Simulation summary

Within r²SCAN, monoclinic La3Co2Si4 [C2/m, monoclinic] is found to have a formation energy of -0.66 eV/atom. Within GGA-PBEsol, tetragonal Ga6P2As3Sb [P-4m2, tetragonal] (in the unit cell of In6P2As3Sb) is found to have a lowest optical phonon at the zone centre (negative if imaginary) of 44.21 cm⁻¹. Within HSE, oxammite ((NH4)2C2O4·H2O) is found to have a theoretical band gap of 5.08 eV. orthorhombic NbRhP2 [Pnma, orthorhombic] was studied in r²SCAN, where its elastic constant (C11) equals 326 GPa, its elastic constant (C12) equals 121 GPa, its elastic constant (C13) equals 104 GPa, its elastic constant (C22) equals 358 GPa, its elastic constant (C23) equals 150 GPa and its elastic constant (C33) equals 338 GPa. Within r²SCAN + spin-orbit coupling, electron carriers in rhombohedral YZnPO [R-3m, rhombohedral] is found to have a Seebeck coefficient at 900 K (doping 1e+18 per cm³) of -745 μV/K, a Seebeck coefficient at 900 K (doping 1e+19 per cm³) of -547 μV/K, a Seebeck coefficient at 900 K (doping 1e+20 per cm³) of -349 μV/K and a Seebeck coefficient at 900 K (doping 1e+21 per cm³) of -157 μV/K. hexagonal Ni5CuZn3 [P-62m, hexagonal] was studied in r²SCAN, where its quadrupole coupling size (Zn) equals 3.82 MHz and its highest NQR line (Zn) equals 1.07 MHz. monoclinic MoCr2Pt8 [C2/m, monoclinic] was studied in r²SCAN, where its field gradient Vzz (Mo) equals 1.06 ×10²¹ V/m², its quadrupole coupling size (Mo) equals 0.565 MHz, its highest NQR line (Mo) equals 0.164 MHz and its field gradient Vzz (Cr) equals -1.30 ×10²¹ V/m². SrInPuO6 [P-31c] was studied in r²SCAN, where its mean electron effective mass equals 7.80 m_e. Within r²SCAN+rVV10, Pb2Zr3S8 [C2/m] is found to have an energy above hull of 35 meV/atom, a cohesive energy of 5.18 eV/atom, a density of 4.79 g/cm³ and a formation energy with spin-orbit coupling of -1.390 eV/atom. Within r²SCAN with HSE06 band edges, F substituting for S (F_S) in orthorhombic CoAsS [Pmn2_1, orthorhombic] (remark: further charges may be stable) is found to have a transition level above valence band (+1/0) of 0.80 eV and a transition level below conduction band (+1/0) of 0.02 eV. Sc4NiAl3 [P4/mmm] was studied in r²SCAN, where its shear modulus equals 42.9 GPa, its Young's modulus equals 111 GPa, its Poisson ratio equals 0.29, its density equals 3.62 g/cm³, its hydrostatic bulk modulus equals 87.8 GPa and its universal anisotropy index equals 4.0. Within r²SCAN, monoclinic Li3Pb2NpS6 [C2/m, monoclinic] is found to have a nearest neighbours (Li–S) of 2.53 Å, a nearest neighbours (Np–S) of 2.63 Å and a nearest neighbours (Pb–S) of 2.94 Å. Within r²SCAN+rVV10, Cr3Ir [Pm-3n] (-1.5% biaxial strain in the (001) plane) is found to have a theoretical band gap of 0.00 eV. Measurements on unstrained Cr3Ir (Pm-3n) find a band gap of 0 eV (a metal, no gap). tetragonal La2CoGaSn [P4/mmm, tetragonal] was studied in r²SCAN, where its formation energy equals -0.53 eV/atom. Within r²SCAN+rVV10, Rb2ZrI4Br2 [I4/mmm] is found to have a nearest neighbours (Zr–Br) of 2.59 Å, a nearest neighbours (Zr–I) of 2.88 Å and a nearest neighbours (Rb–I) of 3.91 Å. Within r²SCAN+rVV10, Cmcm SrSn(010) on I-42d CdSiAs2(110) (remark: this method failed a lab check: work of separation) is found to have a work of separation of 0.875 J/m². orthorhombic AuIn4 [Ccce, orthorhombic] was studied in r²SCAN, where its mean Bader basin volume (Au) equals 25.6 Å³ and its mean Bader basin volume (In) equals 24.7 Å³. trigonal NaLiMgTe2 [P3m1, trigonal] was studied in TASK, where its mean electron effective mass equals 0.26 m_e. Within r²SCAN+U, monoclinic MnCO3 [P2/c, monoclinic] is found to have a formation energy of -1.82 eV/atom. When MnCO3 (rhodochrosite, R-3c) is measured, the formation enthalpy is -888.6 kJ/mol, or -1.842 eV/atom (298.15 K). Within r²SCAN, orthorhombic MgHf2Pt3 [Imma, orthorhombic] is found to have an interband ε2 (3 eV) of 6.2 and an interband ε2 (5 eV) of 14. Interstitial Cl in amorphous ZrO2 (mean over sites) was studied in HSE (remark: this method failed its lab check; a learned potential made the glass), where its transition level above valence band (+1/0) equals 2.16 eV, its transition level below conduction band (+1/0) equals 3.05 eV, its transition level above valence band (0/-1) equals 1.37 eV, its transition level below conduction band (0/-1) equals 3.84 eV, its transition level above valence band (+1/-1) equals 1.77 eV and its transition level below conduction band (+1/-1) equals 3.44 eV. Within r²SCAN, orthorhombic TaW3 [Immm, orthorhombic] is found to have a resistivity at 300 K (a) of 4.2 μΩ cm, a resistivity at 300 K (b) of 4.1 μΩ cm and a resistivity at 300 K (c) of 4.5 μΩ cm. Within HSE, MnTiO3-I is found to have a formation energy of -2.76 eV/atom. Experiment gives it a formation enthalpy of -1359 kJ/mol (298 K, Kubaschewski's thermochemical tables). Within r²SCAN+U, NaMnVCl6 [P-31c] is found to have a magnetisation of 0.38 T. Within r²SCAN, tetragonal Sr2Sn3 [P4/mbm, tetragonal] is found to have an interband ε2 (0.5 eV) of 39, an interband ε2 (0.75 eV) of 24, an interband ε2 (1 eV) of 20, an interband ε2 (1.25 eV) of 24, an interband ε2 (1.5 eV) of 25 and an interband ε2 (2 eV) of 17. Within r²SCAN, Ge4Si3C [Pm] (-3.6% biaxial strain in the (100) plane, other dimensions held) (remark: without LO-TO splitting) is found to have a highest zone-center phonon frequency of 624 cm-1. Within r²SCAN, Na2CaZnAs2 [Pmc21] is found to have an electron density of states mass of 0.11 m_e, an effective density of conduction states at 300 K of 8.9e+17 per cm³, a distance to the next conduction band of 0.82 eV, a hole mass of 0.53 m_e, a hole density of states mass of 1.7 m_e and an effective density of valence states at 300 K of 5.7e+19 per cm³. tetragonal BaRh2Zn2 [I4/mmm, tetragonal] was studied in r²SCAN, where its nearest neighbours (Rh–Zn) equals 2.49 Å and its nearest neighbours (Ba–Rh) equals 3.36 Å. Within r²SCAN+rVV10, monoclinic Cr2TiTe6 [C2/m, monoclinic] is found to have a nearest neighbours (Cr–Te) of 2.70 Å and a nearest neighbours (Ti–Te) of 2.76 Å. tetragonal Y2Ru5GeSi2 [P4/mbm, tetragonal] was studied in r²SCAN, where its states at the Fermi level per eV per atom of its element (Y 4d) equals 0.24, its states at the Fermi level per eV per atom of its element (Ru 4d) equals 0.37, its states at the Fermi level per eV per atom of its element (Ge 4s) equals 0.009, its states at the Fermi level per eV per atom of its element (Ge 4p) equals 0.13 and its states at the Fermi level per eV per atom of its element (Si 3p) equals 0.097. An interstitial Be atom (Be_i) in triclinic Hf7SiO16 [P1, triclinic] was studied in the study of a defect (r²SCAN, against HSE06's band edges), where its defect's formation energy in mid-gap, under the growth that favours it equals -0.68 eV and its interstitial's formation energy in mid-gap, from its element equals -1.98 eV. cubic Na6CdBr6Cl2 [Fm-3m, cubic] was studied in r²SCAN+rVV10, where its bulk modulus equals 22 GPa.